DFT results

r2SCAN gives Ti4Ta2Nb5 (space group P-1) a Ti-projected spin moment magnitude from a calculation with spin-orbit coupling of 0.36 μB and a total ms (with SOC) of 2.01 μB per formula unit.
Experimentally, Ni3P (I-4) has a band gap of 0 eV (a metal, no gap). r2SCAN+DMFT at 600 K with a fixed double counting, paramagnetic predicts that tetragonal Ni₃P has a paramagnetic DMFT band gap of 0.0 eV.
r2SCAN+D3(BJ) predicts that SiC (space group Cmmm, orthorhombic) has a lowest ω_opt(Γ) (< 0 if imaginary) of 254.3 cm^-1.
HSE06 with spin–orbit coupling predicts that the junction between In₀.₃₁₂₅Ga₀.₆₈₇₅As₀.₈₁₂₅Sb₀.₁₈₇₅ and Al₀.₅₆₂₅Ga₀.₄₃₇₅As₀.₄₃₇₅Sb₀.₅₆₂₅ grown on InP(001) has a conduction band lineup (Al₀.₅₆₂₅Ga₀.₄₃₇₅As₀.₄₃₇₅Sb₀.₅₆₂₅ measured from In₀.₃₁₂₅Ga₀.₆₈₇₅As₀.₈₁₂₅Sb₀.₁₈₇₅) of 0.945 eV, a valence band lineup (In₀.₃₁₂₅Ga₀.₆₈₇₅As₀.₈₁₂₅Sb₀.₁₈₇₅ measured from Al₀.₅₆₂₅Ga₀.₄₃₇₅As₀.₄₃₇₅Sb₀.₅₆₂₅) of -0.00918 eV, a calculated Eg(In₀.₃₁₂₅Ga₀.₆₈₇₅As₀.₈₁₂₅Sb₀.₁₈₇₅) of 0.513 eV and a calculated Eg(Al₀.₅₆₂₅Ga₀.₄₃₇₅As₀.₄₃₇₅Sb₀.₅₆₂₅) of 1.45 eV.
r2SCAN gives La₂PdCu₃Ge₄ (space group P4̄m2, tetragonal) a lattice constant a of 4.312 Å and a c-axis length of 9.930 Å.
r2SCAN predicts that LaTaO₄ (space group P2₁/c, monoclinic) has an energy separation between the two highest valence bands of 0.21 eV.
r2SCAN predicts that MgRh₂Zn (space group P4/mmm, tetragonal) has a second-order elastic constant C11 of 270 GPa, a second-order elastic constant C12 of 83.9 GPa, a second-order elastic constant C13 of 125 GPa, a second-order elastic constant C33 of 225 GPa, a second-order elastic constant C44 of 95.4 GPa and a second-order elastic constant C66 of 52.6 GPa.
Experiment gives MoS2 (P63/mmc) a formation enthalpy of -275.7 kJ/mol, or -0.9524 eV/atom (298 K). HSE06+D3 predicts that MoS2 (space group P63/mmc) has a heat of formation of -1.0 eV/atom.
r2SCAN predicts that Bi₇TaSi₈O₂₈ (space group P1, triclinic) has a heat of formation of -2.3 eV/atom.
r2SCAN gives NiRuRhPt (space group I4̄m2, tetragonal) an occupation n_3d per Ni atom of 8.7, a barycentre of the filled part of the Ni 3d band referenced to the Fermi energy of -1.89 eV, an occupation n_4d per Ru atom of 7.2, a barycentre of the filled part of the Ru 4d band referenced to the Fermi energy of -2.98 eV, an occupation n_4d per Rh atom of 8.2 and a barycentre of the filled part of the Rh 4d band referenced to the Fermi energy of -3.15 eV.
BLYP+SOC predicts that a (101̄0)-oriented WCo₄Al surface (space group P3̄m1, trigonal) (4.0 Å film) (remark: doubtful: it includes the strain energy of another functional's geometry) has a surface energy per unit area of 1.6 J m-2.
rMS-RPBEl gives BaSrH₂Br₄ (space group P1, triclinic) (P1 order with 67% unlike pairs) (remark: doubtful: it includes the strain energy of another functional's geometry) an energy relative to the Pm ordering of 1.131 meV per atom.
r2SCAN predicts that alpha-quartz GeO₂ (+6.75% shear strain between [1-100] and [11-20]) has an average nearest-neighbor distance of 1.743 Å, a smallest first-neighbour distance of germanium of 1.740 Å and a maximum distance from Ge to its first-shell neighbors of 1.751 Å.
r2SCAN+rVV10 with HSE06 band edges predicts that TiO₂(101) [I4₁/amd] grown on orthorhombic Ag₂O₃(010) has a valence band lineup (TiO₂ measured from Ag₂O₃) of -0.210 eV and a conduction band lineup (TiO₂ measured from Ag₂O₃) of 1.68 eV.
r2SCAN gives Y₅Ta₂C₇ (space group Cmmm, orthorhombic) a Vzz at the Ta nucleus of -43.2 ×10²¹ V/m², a Ta quadrupolar coupling magnitude of 3312 MHz and a maximum tantalum nuclear quadrupole resonance (NQR) frequency of 708 MHz.
r2SCAN+rVV10 gives CsK(OH)2 (space group P21) a ρ_calc of 3.61 g/cm3, a signed distance to the hull of all other phases (positive above) of 17 meV per atom and a cohesive energy of the solid of 3.47 eV/atom.
r2SCAN+rVV10 gives Sr₂CuO₂Br₂ (space group I4/mmm, tetragonal) a Sr c-axis RMS displacement at 298 K of 0.104 Å, a root-mean-square displacement of strontium perpendicular to the c axis at 298 K of 0.080 Å, a Cu c-axis RMS displacement at 298 K of 0.100 Å, a root-mean-square displacement of copper perpendicular to the c axis at 298 K of 0.065 Å, an O c-axis RMS displacement at 298 K of 0.112 Å and a root-mean-square displacement of oxygen perpendicular to the c axis at 298 K of 0.078 Å.
r2SCAN predicts that CuBeGaSe₃ (space group Cm, monoclinic) (remark: signs depend on the cell's orientation) has an electro-optic coefficient r13 of 0.62 pm/V, an electro-optic coefficient r42 of 0.39 pm/V, an electro-optic coefficient r23 of 0.35 pm/V and an electro-optic coefficient r51 of 0.20 pm/V.
r2SCAN predicts that YSiF₇ (space group P2₁, monoclinic) has a Vzz at the Y nucleus of -5.99 ×10²¹ V/m², a quadrupole asymmetry parameter for yttrium of 0.75, a Vzz at the Si nucleus of 0.45 ×10²¹ V/m² and a quadrupole asymmetry parameter for silicon of 0.52.
r2SCANh gives BeCdSi₂As₄ (space group I4̄, tetragonal) (remark: without LO-TO splitting) a maximum zone-center phonon frequency (no LO-TO splitting) of 477 cm^-1.
r2SCAN+rVV10 gives Tl₄Pr₃DyS₈ (space group R3̄m, rhombohedral) a heat of formation of -1.7 eV/atom.
r2SCAN gives MnRh₂Pt₃ (space group C2/c, monoclinic) a density of states at the Fermi level with spin-orbit coupling of 1.05 per eV per atom and an E_coh with spin-orbit coupling of 5.14 eV/atom.
PBEsol gives Na₂MnF₆ (space group P3̄1m, trigonal) (no spin) a calculated Eg of 0.0 eV.
r2SCAN gives LaC6N9 (space group Cmcm) a percentage change in lattice constant a for a volume change of 1% of -0.11, a Δb/b (%) per 1% ΔV/V of 0.51 and a percent c-axis strain at 1% volumetric strain of 0.60.